First-principles data

Crystal	Space group	Case	observed	Theory	Volume per atom [A^3/atom]
calcium peroxide (CaO2)	Immm, #71	at 5 gigapascals	-	r2SCAN-L	12.2
InGa3P3Sb	R3m, #160	(0001) in-plane biaxial strain of -0.5%	-	r2SCAN+SOC	23.5
La2YFe3Si6	C2/m, #12	-	-	PET-OMat-S (machine-learned potential)	17.6
Cs3Sc2ThTe6	C2/m, #12	-	-	r2SCAN+rVV10	37.0
Cs2AgMoCl6	R-3m, #166	-	-	r2SCAN+U+rVV10	28.2
B19 TiAu martensite	-	(001) in-plane biaxial strain of +1%	unstrained TiAu (Pm-3m): volume = 17.23 Å³/atom (diffraction)	PET-OMat-S (machine-learned potential)	17.3
cavoite (CaV3O7)	-	-	volume = 13.01 Å³/atom (250 K, diffraction)	r2SCAN+U	13.0
BaAgAuGeSe4	C2, #5	-	-	r2SCAN+rVV10	27.0
Mg3Ru2PdSn3	P-62m, #189	-	-	r2SCAN meta-GGA	17.7
LaRhIn4	Cmcm, #63	-	-	r2SCAN meta-GGA	23.8
Na2O8IBr	I-4m2	-	-	HSE06 hybrid DFT	16.1
Fe2CrGe	I4/mmm	-	-	r2SCAN meta-GGA	12.8
ZnGeO2	P1, #1	-	-	r2SCAN meta-GGA	12.3
La4W6O23F	P-1	-	-	HSE06 hybrid DFT	15.2
Ge4Si7C	P3m1	+0.75% biaxial strain in the (0001) plane	-	HISS	19.2
Be4CdTe5	I-4m2, #119	-	-	DFT (PBEsol)	24.3
HfSnO4	Cmmm	-1.5% biaxial strain in the (100) plane	-	r2SCAN meta-GGA	12.0
V6Zn2C	I4/mmm, #139	-	-	r2SCAN meta-GGA	12.6
K3NaTe2O8	P-3m1, #164	-	-	r2SCAN meta-GGA	17.3
Zr8TeSe2S	Cm	1 + 1 superlattice	-	r2SCAN meta-GGA	22.2
ZnSn2Te	R3m, #160	-	-	HSE06 hybrid DFT	32.6
NaCo2(SO3)2(OH)·H2O	P-1, #2	-	volume = 11.29 Å³/atom (293 K, diffraction)	r2SCAN+U+rVV10	10.9
CdHg3S2TeSe	Imm2, #44	Imm2-ordered, unlike-pair fraction 100%	-	r2SCAN meta-GGA	29.1
Ti2TaP2	P4/mbm, #127	-	-	r2SCAN meta-GGA	14.6
TaNb3As4	C2, #5	-	-	PET-OMat-S (machine-learned potential)	17.8
ErCd2	P6/mmm, #191	-	-	r2SCAN meta-GGA	23.5
Zn2GeSiN4	I-42m, #121	[001] axis strained uniaxially by -3%	-	optB86b-vdW	10.8
TaAl2	Fddd, #70	-	-	EAM (force field)	17.5
TlAgSe	P4/nmm, #129	-	TlAgSe (Pnma): volume = 25.11 Å³/atom (diffraction)	r2SCAN meta-GGA	25.9
In2C3Te3	P-3m1, #164	-	-	r2SCAN+rVV10	24.9
CuAlO2	I-42d	-	CuAlO2 (R-3m): volume = 10.04 Å³/atom (diffraction)	DFT (PBEsol)	10.8
Lu4O4HF3	Pm, #6	-	-	HSE06 hybrid DFT	12.4